Computed values

Formula & Symmetry & System & Theory & Calculated band gap [eV] & experiment \\
\hline
Ba$_{3}$PbCl$_{4}$F$_{4}$ & P4mm, no. 99 & - & r2SCAN meta-GGA & 4.90 & - \\
KBaYSi$_{2}$O$_{7}$ & P2$_{1}$/c, no. 14 & - & HSE06 hybrid DFT & 6.49 & - \\
lithium orthoantimonate & P2/c, no. 13 & - & DD-r2SCANH with spin-orbit coupling & 6.81 & - \\
WTi$_{2}$IrO$_{8}$ & Cmm2, no. 35 & +1.5% uniaxial strain along [001], other dimensions held & DFT (PBEsol) & 0.00 & - \\
K2WCl4F2 & C2/m & - & HSE06 hybrid DFT & 1.74 & - \\
C$_{2}$H$_{5}$ClN$_{4}$ & P2$_{1}$/c, no. 14 & - & HSE06 hybrid DFT & 5.76 & - \\
RbCuHfS$_{3}$ & Cmcm, no. 63 & - & r2SCAN meta-GGA & 0.98 & band gap = 1.7 eV (powder, diffuse reflectance) \\
Sr$_{6}$SbP$_{5}$ & P31m, no. 157 & on the lattice of Ca6SbP5 & B3PW91 & 1.50 & - \\
Cu$_{3}$NiO$_{5}$ & C2/c, no. 15 & - & HSE06 hybrid DFT & 0.92 & - \\
YWN$_{3}$ & C2/m, no. 12 & - & HSE06 hybrid DFT & 1.40 & - \\
scheelite-type calcium molybdenum oxide & I4$_{1}$/a, no. 88 & - & r2SCAN+rVV10 & 3.61 & band gap = 4.76 eV (single crystal, optical absorption edge) \\
fresnoite-type Sr$_{2}$TiSi$_{2}$O$_{8}$ & - & - & r2SCAN meta-GGA & 4.55 & - \\
Ca$_{3}$In$_{3}$S$_{3}$ICl$_{2}$ & Cm, no. 8 & - & evGW0@r2SCAN & 3.39 & - \\
Pd3PtAu & P21/c & - & r2SCAN meta-GGA & 0.00 & - \\
Zn$_{2}$GaO$_{2}$N & P6$_{3}$mc, no. 186 & - & HSE06 hybrid DFT & 2.46 & - \\
Rb$_{8}$H$_{3}$Cl$_{4}$F & R-3m, no. 166 & - & r2SCAN+rVV10 & 4.07 & - \\